With HISS, we obtain for Cr3Si-type V3Pt (+1.5% uniaxial strain along [110]) a volume of 13.5 Å³ per atom. As measured, unstrained V3Pt (Pm-3n) has a volume of 13.95 Å³/atom (diffraction).

Calculations on Bi24PtSb7S48 [P1] with r²SCAN+rVV10 yield a volume of 26.1 Å³ per atom.

With PET-OMat-S (machine-learned potential), we obtain for GePb2Te3 [P-3m1] a volume of 32.5 Å³ per atom.

With HSE06, we obtain for V6RhNi [Pm-3] a volume of 12.7 Å³ per atom.

Calculations on HfV8Mo2W [P3m1] (at 5 GPa) with r2SCAN yield a volume of 14.3 Å³ per atom.

Calculations on FrRb2Ag3Bi2 [R-3m] with rMS-RPBEl yield a volume of 39.4 Å³ per atom.

Calculations on MgGa2Se3Te [P1] (P1 order with 50% unlike pairs) with HSE06 yield a volume of 27.4 Å³ per atom.

With r²SCAN+U, we obtain for K2MnCl2F4 [I4/mmm] a volume of 21.2 Å³ per atom.

Calculations on Sc2Cu2Al2InSn [Cmmm] (+0.75% biaxial strain in the (100) plane) with PBEsol yield a volume of 17.6 Å³ per atom.

Calculations on PdHfO4 [P-3m1] with r2SCAN yield a volume of 12.4 Å³ per atom.

Calculations on cotunnite-type MgH2 with r2SCAN yield a volume of 8.2 Å³ per atom. Experiment gives MgH2 (P42/mnm) a volume of 10.27 Å³/atom (diffraction).

Calculations on Ca2SnGe2 [P4/mbm] with r2SCAN yield a volume of 24.5 Å³ per atom.